First-principles data

As measured, Sc2O3 (Ia-3) has a cohesive energy of 7.03 eV per atom (with the zero-point motion left in, extrapolated to 0 K, from enthalpies of formation and atomisation). As measured, Sc2O3 (cubic, Ia-3) has a density of 3.86 g/cm³ (293 K).
Task: estimate the r2SCAN meta-GGA result for Gd2S3-type scandium oxide [Pnma].
Answer: energy above hull 151 meV/atom, cohesive energy 7.02 eV/atom and density 4.44 g/cm³

Task: estimate the r2SCAN meta-GGA result for monoclinic La₂CuTiO₆ (lanthanum copper titanium oxide) [P2₁/c].
Answer: energy above hull 29 meV/atom, cohesive energy 6.42 eV/atom and density 6.54 g/cm³

Q: What does r2SCAN meta-GGA give for pyrochlore neodymium ruthenate (remark: 4f levels left out)?
A: The energy above hull is 3 meV/atom, the density is 7.16 g/cm³ and the net moment without 4f moments is 0.00 μB per formula unit.

Task: estimate the r2SCAN meta-GGA result for triclinic RbAuSiH₆ [P1].
Answer: energy above hull 46 meV/atom, cohesive energy 2.64 eV/atom, density 3.72 g/cm³ and formation energy with spin-orbit coupling -0.095 eV/atom

Task: estimate the r2SCAN+U result for triclinic NaCrHf₂F₁₁ (sodium chromium hafnium fluoride) [P-1].
Answer: energy above hull 5 meV/atom, density 4.93 g/cm³ and formation energy with spin-orbit coupling -3.689 eV/atom

Task: estimate the r2SCAN+rVV10 result for monoclinic C₁₁H₁₆Cl₄ [P2₁].
Answer: energy above hull 109 meV/atom, cohesive energy 4.29 eV/atom and density 1.53 g/cm³

Task: estimate the r2SCAN meta-GGA result for NaLi2PSe4 [I-42m].
Answer: energy above hull 0.0 meV/atom, cohesive energy 3.14 eV/atom and density 3.41 g/cm³

Task: estimate the r2SCAN meta-GGA result for orthorhombic PbSc₂NpO₈ (lead scandium neptunium oxide) [Cmmm].
Answer: energy above hull 41 meV/atom, cohesive energy 5.99 eV/atom, density 7.02 g/cm³ and formation energy with spin-orbit coupling -2.831 eV/atom

Q: What does r2SCAN+rVV10 give for rhombohedral Tl₆PbBr₈ (thallium lead bromide) [R-3]?
A: The energy above hull is 36 meV/atom, the cohesive energy is 2.88 eV/atom, the density is 6.53 g/cm³ and the formation energy with spin-orbit coupling is -0.859 eV/atom.

Measurements on SrY2S4 (Th3P4 type, I-43d) find a density of 4.25 g/cm³ (X-ray density).
Task: estimate the r2SCAN meta-GGA result for tetragonal SrY₂S₄ (strontium yttrium sulfide) [I-42d].
Answer: energy above hull 80 meV/atom, cohesive energy 5.50 eV/atom and density 4.21 g/cm³

Task: estimate the r2SCAN+rVV10 result for rhombohedral Cs₃NaNp₃S₈ (cesium sodium neptunium sulfide) [R-3m].
Answer: energy above hull 32 meV/atom, cohesive energy 4.59 eV/atom, density 5.03 g/cm³ and formation energy with spin-orbit coupling -1.730 eV/atom

Q: What does r2SCAN meta-GGA give for orthorhombic LiGd₄AuO₈ (lithium gadolinium gold oxide) [Cmmm]?
A: The energy above hull is 15 meV/atom, the cohesive energy is 6.08 eV/atom, the density is 8.72 g/cm³ and the formation energy with spin-orbit coupling is -2.954 eV/atom.

Q: What does r2SCAN+rVV10 give for monoclinic CsBePuS₃ (cesium beryllium plutonium sulfide) [P2₁/m]?
A: The energy above hull is 60 meV/atom, the cohesive energy is 4.59 eV/atom, the density is 4.83 g/cm³ and the formation energy with spin-orbit coupling is -1.644 eV/atom.

Task: estimate the r2SCAN meta-GGA result for monoclinic Na₂Cd₃Si₃O₁₀ [C2/c].
Answer: energy above hull 0.0 meV/atom, cohesive energy 4.98 eV/atom and density 4.51 g/cm³

Q: What does r2SCAN+rVV10 give for monoclinic Tl₃InS₃ (thallium indium sulfide) [P2₁/m]?
A: The energy above hull is 0.0 meV/atom, the cohesive energy is 3.30 eV/atom, the density is 7.37 g/cm³ and the formation energy with spin-orbit coupling is -0.544 eV/atom.

Task: estimate the r2SCAN+rVV10 result for orthorhombic AlTaCl₈ (aluminum tantalum chloride) [Cmcm].
Answer: energy above hull 23 meV/atom, cohesive energy 3.97 eV/atom, density 3.05 g/cm³ and formation energy with spin-orbit coupling -1.710 eV/atom

Q: What does r2SCAN meta-GGA give for Ba3SrSb2O9 [P-1]?
A: The energy above hull is 0.0 meV/atom, the cohesive energy is 5.11 eV/atom, the density is 5.99 g/cm³ and the formation energy with spin-orbit coupling is -2.535 eV/atom.

When CaCl2 (Pnnm) is measured, the cohesive energy is 290.7 kcal/mol and the density is 2.15 g/cm³ (given as specific gravity).
Q: What does r2SCAN meta-GGA give for SrI2-type calcium chloride?
A: The energy above hull is 6 meV/atom, the cohesive energy is 4.29 eV/atom and the density is 2.45 g/cm³.

Task: estimate the r2SCAN+rVV10 result for monoclinic TlRhCl₆ (thallium rhodium chloride) [C2].
Answer: energy above hull 0.0 meV/atom, cohesive energy 2.96 eV/atom, density 4.32 g/cm³ and formation energy with spin-orbit coupling -0.948 eV/atom

Q: What does r2SCAN+rVV10 give for trigonal Ba-Rh compound Ba₂Rh [P-3m1]?
A: The energy above hull is 54 meV/atom, the cohesive energy is 3.56 eV/atom and the density is 5.03 g/cm³.

Task: estimate the r2SCAN meta-GGA result for monoclinic KIn₂F₈ (potassium indium fluoride) [C2/m].
Answer: energy above hull 24 meV/atom, cohesive energy 3.77 eV/atom and density 4.88 g/cm³

Q: What does r2SCAN meta-GGA give for Ag3PaF8 [I4/mmm]?
A: The energy above hull is 2 meV/atom, the cohesive energy is 4.47 eV/atom, the density is 6.48 g/cm³ and the formation energy with spin-orbit coupling is -2.643 eV/atom.

Task: estimate the r2SCAN+U+rVV10 result for triclinic LiTl₂VBr₆ (lithium thallium vanadium bromide) [P-1].
Answer: energy above hull 0.0 meV/atom, density 5.56 g/cm³ and formation energy with spin-orbit coupling -1.115 eV/atom

Q: What does r2SCAN+rVV10 give for tetragonal K₃HgBr₅ (potassium mercury bromide) [I4/mcm]?
A: The energy above hull is 41 meV/atom, the cohesive energy is 2.69 eV/atom, the density is 4.08 g/cm³ and the formation energy with spin-orbit coupling is -1.474 eV/atom.